Simulation summary

r²SCAN run on orthorhombic Sc3NiSi2 (No. 62) finished: reflectance (450 nm) = 44 %, reflectance (550 nm) = 48 %, reflectance (633 nm) = 51 %, reflectance (650 nm) = 52 %
r2SCAN+D4 run on rhombohedral Sb10S3 (No. 166), (0001)-oriented surface finished: work function = 4.25 eV
r²SCAN run on orthorhombic V2MoO8 (No. 35), -2.25% uniaxial strain along [010], other dimensions held finished: lowest optical phonon at the zone centre (negative if imaginary) = -172.1 cm⁻¹, mean electronic relative permittivity = 5.602, long-wavelength refractive index (mean over directions) = 2.367
HSE run on orthorhombic perovskite bismuth indate (No. 33), Bi on the In site (Bi_In) (remark: further charges may be stable) finished: transition level above valence band (+2/0) = 1.27 eV, transition level below conduction band (+2/0) = 2.91 eV
r²SCAN run on monoclinic Zn2InSbO6 (No. 15) finished: nearest neighbours (Zn–O) = 1.91 Å, nearest neighbours (Sb–O) = 1.96 Å, nearest neighbours (In–O) = 2.07 Å
r2SCAN+rVV10 run on monoclinic ordered FeGa2.5Al0.5 (No. 12) finished: density = 6.60 g/cm³, energy above competing phases = 2 meV/atom, cohesive energy = 3.72 eV/atom
r2SCAN+rVV10 shifted to the HSE06 gap run on triclinic C9H9ClCuN5 (No. 2) finished: refractive index at long wavelengths = 1.81, electronic permittivity = 3.29, refractive index at 589 nm = 1.86, birefringence at long wavelengths = 0.415, birefringence at 589 nm = 0.467, Abbe number = 24
r²SCAN run on Zr4SnGe (P4/mcc), 119Sn Mössbauer spectrum finished: isomer shift against CaSnO3 or SnO2 (Sn) = 1.73 mm/s, quadrupole splitting (Sn) = -1.48 mm/s, field gradient Vzz (Sn) = 17.9 ×10²¹ V/m², field gradient's asymmetry (Sn) = 0.00
r²SCAN run on tetragonal Y14ScIn (No. 123) finished: volume = 31.8 Å³ per atom
r²SCAN run on tetragonal La2MnPt4Ga3 (No. 115) (remark: metallic, and in good metals electrons carry most of the heat) finished: Debye temperature = 151 K, minimum lattice thermal conductivity = 0.45 W/(m K)
r²SCAN run on orthorhombic Sr2Al6O11 (No. 58), at 600 K finished: frequency below which heat is carried in 100 nm grains (50%) = 141 cm-1, frequency below which heat is carried in 100 nm grains (90%) = 550 cm-1
r²SCAN run on monoclinic YZr5N4 (No. 12) finished: elastic constant (C46) = -5.4 GPa
B3LYP run on CoBr2 (P-3m1), on the r2SCAN+U+rVV10 structure (remark: it relaxed far from the starting structure) finished: theoretical band gap = 3.40 eV; vs measured: CoBr2 (P-3m1): band gap = 3.0 eV (film, 1 layer, scanning tunnelling spectroscopy)
HSE run on Nb2NiSi2 (Immm) (remark: without LO-TO splitting) finished: highest zone-center phonon = 494 cm⁻¹
r²SCAN run on tetragonal In2AlSb3 (No. 119) finished: bulk modulus = 48 GPa
r2SCAN+rVV10 run on tetragonal Ga2GeTe (No. 122) finished: energy above hull = 0.0 meV/atom, cohesive energy = 3.38 eV/atom, density = 5.39 g/cm³, formation energy with spin-orbit coupling = -0.221 eV/atom
HSE run on ZnSn0.875Ge0.125P2 (No. 122), statistically disordered mixed crystal finished: gaps to the conduction edge at other points (zone-boundary point k = (0.5, 0.5, 0)) = 1.89 eV, gaps to the conduction edge at other points (near k = (0.14, 0, 1)) = 1.95 eV, gaps to the conduction edge at other points (near k = (0, 0, 0.66)) = 2.09 eV
r²SCAN run on monoclinic La2Fe2Si2N (No. 12) finished: magnetic moment = 0.00 μB per atom
PET-OMat-S (machine-learned potential) run on tetragonal Sc2Ir11AuIn2 (No. 139) finished: volume = 15.8 Å³ per atom
r²SCAN run on layered perovskite lanthanum dititanate (No. 4) finished: formation energy = -3.64 eV per atom
TM run on trigonal Ag2CeN2 (No. 164) finished: volume = 14.8 Å³ per atom
r²SCAN run on cubic Ta6AlSb (No. 200) finished: states at Fermi level with spin-orbit coupling = 1.33 per eV per atom
r²SCAN run on tetragonal Pd3Pt4Sb (No. 139) finished: field gradient Vzz (Sb) = -2.38 ×10²¹ V/m², field gradient's asymmetry (Sb) = 0.00, quadrupole coupling size (Sb) = 31.2 MHz, highest NQR line (Sb) = 9.36 MHz
r2SCAN+rVV10 run on monoclinic EuSc2Te4 (No. 10) finished: formation energy = -1.57 eV per atom